Computed values

formula; space group; case; experimental value; theory; result
RbLaSi(CN2)4; I-4, #82; -; -; r²SCAN+rVV10; "crystallographic density D_x 2.86 g/cm3; decomposition energy (negative if stable) 34 meV/atom; energy of cohesion 5.91 eV atom⁻¹"
lithium nickel niobium oxide (LiNiNbO4); P4_322, #95; (001) surface; -; DFT-r2SCAN; E_surf 0.99 J m⁻²
barium monogermanide (BaGe); Pnma, #62; -; -; r²SCAN+rVV10; "area-weighted mean surface energy from the Wulff construction 0.672 J m⁻²; surface area fraction of the dominant form on the equilibrium crystal shape 31 %; particle flatness (Wulff model) 1.15; Wulff shape elongation 1.06; sphericity of the equilibrium crystal shape 0.94; ΔE_f (5 nm particle) -0.560 eV atom⁻¹"
InAl4BAs6; Cm, #8; -; -; rMS-RPBEl; volume 22.7 A^3/atom
Nb-Mn-In compound Nb2MnIn; P4/mmm, #123; -; -; DFT-r2SCAN; "volume scaling exponent of the magnetic moment 0.61; bulk modulus B 134 GPa"
palladium bismuth sulfide (Pd3Bi2S2); C2/m, #12; -; -; DFT-r2SCAN; "V_zz(S) -0.85 ×10²¹ V/m²; electric field gradient asymmetry η at the sulfur nucleus 0.80; S NQCC (absolute value) 1.42 MHz; maximum sulfur nuclear quadrupole resonance (NQR) frequency 0.784 MHz"
LaAlO3; Imma; -; LaAlO3 (R-3c): band gap = 5.6 eV (single crystal, optical measurement); r²SCANh; calculated smallest valence-to-conduction band gap at the same k-point 5.188 eV
strontium lanthanum cobalt hydride (Sr3LaCo2H12); Pn-3m, #224; -; -; DFT-r2SCAN; volume 11.2 A^3/atom
cubic yttrium sesquioxide; -; -; band gap = 5.6 eV (approximate), band gap = 5.6 eV (cubic), density = 5.01 g/cm³ (298 K); r²SCANh; "calculated E_g (direct) 5.51 eV; calculated E_g (with SOC) 5.48 eV; crystallographic density D_x 5.05 g/cm3; decomposition energy (negative if stable) -572 meV/atom"
Y-Cu-Al compound Y2Cu2Al; P4/mbm, #127; -; -; DFT-r2SCAN; "V_zz(Al) 1.63 ×10²¹ V/m²; electric field gradient asymmetry η at the aluminum nucleus 0.00; Al NQCC (absolute value) 5.79 MHz; maximum aluminum nuclear quadrupole resonance (NQR) frequency 1.74 MHz"
barium mercury selenide (Ba2HgSe2); Cmcm, #63; -; -; DFT-r2SCAN; bulk modulus 26 GPa
SrZrO3; Imma; -; -; DFT-r2SCAN; "electron effective mass along a 0.44 m₀; electron effective mass m_e* along the c direction 0.51 m₀; effective electron mass in the b direction 3.1 m₀"